Computed values

When NiPdGe (100) (P4/nmm) (terminated by a half-occupied layer of NiPdGe over NiPdGe) is calculated with DFT-r2SCAN, the Ni surface-atom displacement along the outward normal, referenced to the slab center is -0.17 Å, the Pd surface-atom displacement along the outward normal, referenced to the slab center is -0.43 Å and the Ge surface-atom displacement along the outward normal, referenced to the slab center is -0.05 Å.
We ran r²SCAN0 on Sc11Ga20TcO48 (F222) (remark: the magnetic order is undecided) and found that its net magnetization is 0.05 μB per atom.
When Hf2NiCu3Al2 (P3m1) is calculated with DFT-r2SCAN, the density of states at the Fermi level with spin-orbit coupling is 0.34 per eV per atom and the E_coh with spin-orbit coupling is 4.87 eV per atom.
We ran DFT-r2SCAN on Sr2ZnI6 (Pc) and found that its volume per atom is 44.9 Å^3/atom.
We ran DFT-r2SCAN on Sr2RhO4 (I4/mmm) and found that its pressure coefficient of the highest-frequency mode is 11.3 cm-1/GPa, its γi of the highest-frequency mode is 2.51, its smallest Gruneisen parameter of phonon modes at 50 cm-1 and above is 0.44 and its volumetric elastic modulus is 140 GPa.
When pyrite-type PtSb2 (Pa-3) is calculated with DFT-PBEsol, the E_form is -0.49 eV per atom. As measured, PtSb2 (Pa-3) has a formation enthalpy of -161 kJ/mol (at 298 K, by direct synthesis calorimetry).
When Ti2IrPd2PtAl2 (P-4m2) is calculated with DFT-r2SCAN, the B0 is 199 GPa.
When ScCo2Pt (Pm) is calculated with DFT-r2SCAN, the theoretical density is 10.45 g/cm³, the signed distance to the hull of all other phases (positive above) is 102 meV atom⁻¹, the cohesive energy Ec is 5.35 eV per atom and the total density of states (TDOS) at EF is 0.61 per eV per atom.
We ran r²SCAN+rVV10 on non-crystalline Al-Ti-Hf-O (cation ratio Al:Ti:Hf = 68:25:7) (remark: a learned potential made the glass) and found that its density (d) is 3.974 g/cm³, its modulus of elasticity is 156.910 GPa, its mean cation coordination number is 5.031, its mean bond distance is 1.875 Å and its ΔEf is -3.278 eV per atom.
We ran DFT-r2SCAN on Hf2Al3Ge2 (C2/m) and found that its wavelength of the reflectance dip is 490 nm and its reflectance at the dip is 54 %.
We ran r²SCAN+rVV10 on SrGa2PaI8 (P2/m) and found that its abs(m_spin) on Pa (SOC) is 0.95 μ_B and its total ms (with SOC) is 0.94 μB per formula unit.
We ran DFT-r2SCAN on Ni8GaSb2 (C2/m) and found that its ωp is 3.74 eV, its √⟨v_F²⟩ is 3.06 ×10⁵ m/s, its ρ0 × λ is 11.6 ×10⁻¹⁶ Ω m², its minimum plasma energy ħω_p is 3.45 eV, its largest principal plasma frequency is 4.02 eV and its electrical resistivity times electron mean free path (ρ·λ) for transport along the best axis is 10.6 ×10⁻¹⁶ Ω m².
When C16H18O6 (P-1) is calculated with r²SCAN+rVV10, the per-atom electron population of the occupied C(2p) states is 2.7, the centroid of the occupied C 2p PDOS (E_VBM = 0) is -5.01 eV, the per-atom electron population of the occupied H(1s) states is 0.7, the centroid of the occupied H 1s PDOS (E_VBM = 0) is -5.58 eV, the per-atom electron population of the occupied O(2p) states is 4.5 and the centroid of the occupied O 2p PDOS (E_VBM = 0) is -4.39 eV.
We ran DFT-r2SCAN on Ta3Ru4Sn (Pmmm) and found that its E_form is -0.32 eV per atom.
When melt-quenched amorphous Ti-Nb-Pb-O (cation ratio Ti:Nb:Pb = 80:12:8) is calculated with r²SCAN+rVV10 (remark: a learned potential made the glass), the harmonic specific heat at 100 K is 0.211 J/g·K, the harmonic specific heat at 150 K is 0.335 J/g·K, the harmonic specific heat at 200 K is 0.433 J/g·K, the harmonic specific heat at 250 K is 0.507 J/g·K, the harmonic specific heat at room temperature is 0.561 J/g·K and the harmonic specific heat at 400 K is 0.632 J/g·K.
We ran DFT-r2SCAN on YbP (Fm-3m) and found that its volume per atom is 22.0 Å^3/atom. In experiments on it, the volume is 21.39 Å³/atom (diffraction).